Measurements on ZnO (P63mc) find a thermal conductivity of 0.54 W/(cm K) (wurtzite, 300 K), a thermal conductivity of 42 W/(m K) (in the basal plane, 295 K, time-domain thermoreflectance) and a thermal conductivity of 54 W/(m K) (single crystal, along c, 300 K).
Q: What does PBEsol give for wurtzite ZnO (P63mc)?
A: The lowest zone-center optical phonon frequency (negative if imaginary) is 94.81 cm^-1, the direction-averaged lattice contribution to the thermal conductivity at 300 K is 48.02 W/m·K, the 300 K lattice thermal conductivity (LTC) transverse to the c axis is 45.59 W/m·K, the κL,c(300 K) is 52.90 W/m·K and the mean phonon thermal conductivity κph at 300 K, excluding phonon-isotope scattering is 53.33 W/m·K.

Task: estimate the r2SCAN result for β-TiPt.
Answer: fraction of incident solar radiation absorbed by a flat surface 37 %, negative of the ratio of the real to the imaginary part of the permittivity at 633 nm 0.58, optical reflectivity at a wavelength of 633 nm 48 % and luminous transmittance in daylight (10 nm film) 54 %

Task: estimate the crystal optics for second-harmonic generation (r2SCAN+rVV10's bands, shifted to HSE06's gap) result for SrSiP2 (I-42d) (wavelength: 1550).
Answer: walk-off angle along the optimal phase-matching direction at 1550 nm 4.6 °, Δn at 1550 nm 0.217 and minimum phase-matchable second-harmonic wavelength λSH 721 nm

Task: estimate the an optimally tuned hybrid with spin-orbit coupling result for WPo3O9 (P63).
Answer: computed band gap 2.97 eV